crystal & symmetry & system & functional & volume [Å³/atom] & lab value \\
\hline
NbWSi4 & P4/mmm & - & r²SCAN & 14.0 & - \\
Ru2Ag3AuO10 & #25 & - & rev-vdW-DF2 & 15.1 & - \\
MoSi3 & #11 & - & r²SCAN & 15.0 & - \\
Ce2ZrTiN5 & #36 & - & r²SCAN & 13.3 & - \\
CsSrRhH6 & #216 & - & r²SCAN & 15.2 & - \\
ScRuH3 & Cmc21 & - & r²SCAN & 8.7 & - \\
CaNi2In3 & Cmcm & - & r²SCAN & 19.7 & - \\
Na3TlPu2Se6 & C2/m & - & r2SCAN+rVV10 & 26.7 & - \\
LiGe2N3 & #36 & - & r²SCAN & 11.1 & - \\
SrRhAgAs & P4/nmm & - & r²SCAN & 22.4 & - \\
NaBiTeO6 & #149 & - & r²SCAN & 14.1 & - \\
Hf4TiRh3 & #47 & - & r²SCAN & 17.7 & - \\
Co2Al & #164 & - & r²SCAN & 11.5 & - \\
In5SnSb3Te & #1 & - & r²SCAN & 35.8 & - \\
Cu2HgPbS2Te2 & #42 & - & PET-OMAD-S (machine-learned potential) & 25.8 & - \\
Ta3Tc & #123 & - & r²SCAN & 16.9 & - \\
ordered Sn0.1Ge0.1Si0.8 & #82 & - & r2SCAN+rVV10 & 21.5 & - \\
(NH4)2NaAlF6 & #225 & - & r²SCAN & 8.1 & volume = 8.07 Å³/atom (295 K, diffraction) \\
Mn2Ga3 & #139 & - & r²SCAN & 14.5 & - \\
Ca2SnTe3 & P-3m1 & - & r²SCAN & 32.9 & - \\
Sr10Sb2Te7 & #119 & - & r2SCAN+rVV10 & 37.7 & - \\
ScTiB4 & #71 & - & r²SCAN & 9.2 & - \\
Ta2HfSi2C5 & #156 & - & rVV10 & 13.4 & - \\
ordered MoTe0.5Se1.5 & #6 & - & r2SCAN+rVV10 & 22.6 & - \\
Li8Ag24Po5 & P-3 & - & r²SCAN & 21.2 & - \\
CaScAl6 & P4/mmm & +1.5% biaxial strain in the (001) plane & PBEsol & 18.5 & - \\
Sr2MnSnO6 & #123 & - & r2SCAN+U & 12.2 & - \\
body-centered cubic elemental potassium & - & - & r²SCAN & 76.4 & volume = 71.77 Å³/atom (66 K, diffraction) \\
LaSbSe & #129 & - & r2SCAN+rVV10 & 27.9 & - \\
RbSnTe2 & #140 & - & PET-OMat-S (machine-learned potential) & 39.4 & - \\
Ba3Ca2As2Te2 & #166 & - & r2SCAN+rVV10 & 37.2 & - \\
CsNaLiLaI6 & #146 & - & WC & 41.6 & - \\